compound	symmetry	system	method	remark	result	experiment
GdBiO3	R-3	-	HSE06 hybrid DFT	-	computed least direct gap 3.89 eV; computed band gap with spin-orbit coupling 3.68 eV	GdBiO3 (fluorite-type cubic, Fm-3m): band gap 2.25 eV (powder, UV-Vis diffuse reflectance)
BaFePtO6	P-31c	no spin	WC	doubtful: it includes the strain energy of another functional's geometry	energy relative to the ferromagnetic start 422.3 meV per Fe atom	-
Tl2CeAg2Se4	C2/m	-	r2SCAN+rVV10 shifted to the HSE06 gap	-	refractive index at long wavelengths 2.99; electronic permittivity 8.96; refractive index at 589 nm 3.79; birefringence at long wavelengths 0.155; birefringence at 589 nm 0.468; onset of direct absorption at 1 per μm 1.65 eV	-
TaSi2 on Si(110), with segregated Er	-	-	r2SCAN meta-GGA	-	interface energy 1.18 J/m²	-
LaZn$_{13}$	Fm-3c	$\mathrm{Vac_{Zn}}^{×}$ defect, 8b position, fractional coordinates (0, 0, 0), zinc-rich conditions	r2SCAN meta-GGA	-	unrelaxed formation energy -0.02 eV	-
SnTe$_2$	P-3m1	-	vdW-DF-cx	-	density 6.78 g/cm³; energy above competing phases 58 meV/atom; states at Fermi level 0.54 per eV per atom	-
GaAl$_2$N$_3$	Cm	-	HSE06 hybrid DFT	-	least vertical distance from the electrons' band to the next, near its edge, in HSE06, up to 5 eV 1.65 eV	-
SnSb$_2$Te$_4$	R-3m	$\mathrm{Ga_{Sb}}$ defect, 1 in every 8 substituted	HLE16	-	computed widest gap near the Fermi level 0.363 eV; computed gap between filled and empty levels 0.241 eV	-
K2Mg3H8	C2/m	-	r2SCAN meta-GGA	-	field gradient Vzz (K) -2.05 ×10²¹ V/m²; field gradient's asymmetry (K) 0.51; quadrupole coupling size (K) 2.99 MHz; highest NQR line (K) 1.56 MHz	-
CaRhIn	Pnma	(210) face	r2SCAN+rVV10	-	surface energy 1.15 J/m2	-
S in place of Si at the interface of C54-TiSi2(010) on Si(001)	-	1.35×10¹⁴ per cm²	r2SCAN meta-GGA	an idealized interface; this method failed its lab check	electron barrier 0.21 eV; hole barrier 0.57 eV	-
Cs$_4$HgCdAsP	R3m	-	HSE06 hybrid DFT	-	computed least direct gap 1.81 eV; computed band gap with spin-orbit coupling 1.55 eV	-
Sc$_2$MgZr$_3$	Cmcm	-	r2SCAN meta-GGA	-	states at the Fermi level per eV per atom of its element (Sc 3d) 1.00; states at the Fermi level per eV per atom of its element (Zr 4d) 0.87	-
GdK$_{3}$Br$_{6}$	C2	-	r2SCAN+rVV10	-	mean Bader charge (K) 0.84 e; mean Bader charge (Gd) 2.02 e; mean Bader charge (Br) -0.76 e	-
Zn$_2$GeSe$_4$	I-42m	window: 120 400	HSE06 hybrid DFT	-	scattering efficiency of the strongest Raman line between 120 and 400 cm⁻¹ in HSE06 1162.3 10⁻⁹ per cm and steradian; scattering efficiency of all the Raman lines between 120 and 400 cm⁻¹, longitudinal ones aside, in HSE06 2858.6 10⁻⁹ per cm and steradian; share of the strongest Raman line between 120 and 400 cm⁻¹ in the spectrum's area, in HSE06 34 %; highest vibration at Γ, without the longitudinal shift, in HSE06 286 cm⁻¹	-
glassy O$_{60}$B$_{40}$	-	-	r2SCAN+rVV10	a learned potential made the glass	electronic dielectric constant 2.17; static dielectric constant 3.33	-